First-principles data

| formula | space group | method | volume [Å³/atom] | measured |
|---|---|---|---|---|
| BeCuPdLi | No. 129 | PBEsol | 11.7 | - |
| InAgK2F6 | No. 225 | r2SCAN | 17.3 | - |
| BiLiTe2 | No. 166 | r2SCAN+rVV10 | 29.3 | - |
| bismuth tetroxide | No. 15 | PBE | 15.8 | volume = 13.98 Å³/atom (diffraction) |